* β-gallium monosulfide in P6$_3$/mmc, +3.6% shear, axes [1-100] and [0001]: DSH theoretical energy band gap 2.90 eV; vs lab value: unstrained GaS (beta polytype, hexagonal, P63/mmc): band gap = 2.59 eV (77 K)
* F$_6$FeTl$_3$ in P2$_1$/c: r2SCAN+U energy above hull (E$_{hull}$) 0.0 meV/atom, theoretical density 7.19 g/cm^3, DFT+SOC formation energy -2.191 eV atom⁻¹
* VP2 in C2/m, +1.6% uniaxial strain along [001]: LDA V/N 13.2 Å3/atom
* BPdV in Cmcm: r²SCAN enthalpy of formation -0.57 eV atom⁻¹
* Al$_5$CoY in P4/mmm, +3% axial strain along [100] at fixed cross-section: PBEsol lowest ω$_{opt}$(Γ) (< 0 if imaginary) 146.7 1/cm
* Mg$_7$Sr$_3$Zn$_4$ in C2/m: r²SCAN enthalpy of formation -0.13 eV atom⁻¹
* B$_2$BeCr$_2$ in P4/mbm: r²SCAN partial DOS of Cr 3d states at E$_F$ per eV and Cr atom 0.69, partial DOS of B 2p states at E$_F$ per eV and B atom 0.041
* CrNi$_2$Pt$_8$ in C2/m: r²SCAN Fermi-level density of states 0.87 per eV per atom
* Cu$_4$Sn$_2$Sr in I4/mcm: r2SCAN+SOC (remark: The undoped crystal's own electrons and holes change the coefficient by 10 μV/K or more up to 10²¹ per cm³ at 300 K, up to 10²¹ at 600 K and up to 10²¹ at 900 K, and the second set's often at heavier doping and lower temperature too. Those values, of which some even have their sign reversed, hang on the overlap, and on giving electrons and holes the same relaxation time. r2SCAN can close a real gap) intrinsic Seebeck coefficient at 300 K with DOS scattering -10 uV/K, intrinsic Seebeck coefficient at 600 K with DOS scattering -15 uV/K, intrinsic Seebeck coefficient at 900 K with DOS scattering -19 uV/K
* Ag$_2$Ge$_2$Nd in I4/mmm: r²SCAN real relative permittivity (n² − k²) at 633 nm -0.46, imaginary part of the dielectric function at 633 nm 14
* orthorhombic silicon diphosphide in Pbam, interstitial H: r2SCAN+rVV10 with HSE06 band edges zero-phonon line energy E$_{ZPL}$ for capture of a hole by the defect with charge -1 1.29 eV, E$_{rel}$ (h⁺ capture at q = -1) 0.28 eV, average phonon energy for hole capture in charge state -1 58 meV, Huang–Rhys factor (lower bound) for hole capture in the -1 charge state 4.7, classical hole capture barrier (q = -1) 0.93 eV, emission peak energy for radiative hole capture in charge state -1 1.01 eV
* tetragonal AuCsI$_3$ perovskite in I4/mmm: r2SCAN+rVV10 and r2SCAN vibrational frequency with the highest IR intensity 47 1/cm, IR intensity of the most intense mode 36.8 km/mol, sum of IR intensities 133 km/mol, largest ω$_{LO}$ among the polar modes 193 1/cm